DFT results

We ran DFT-r2SCAN on a substitutional S impurity at the P site in barium strontium palladium phosphide BaSrPd2P2 (No. 164) (1 of 8 replaced) and found that its a-axis lattice constant is 4.190 Å, its lattice parameter c is 9.134 Å, its doped-site bond distance d_avg, averaged over the 3 nearest neighbours is 2.468 Å and its change in average atomic volume is -0.288 %. We ran RPBE on thio-LISICON Li4GeS4 and found that its a-axis lattice constant is 14.293 Å, its b-axis length is 7.909 Å and its lattice parameter c is 6.333 Å. In the lab, it shows a = 14.034, b = 7.755, c = 6.15 Å (diffraction, on the paper's own axes).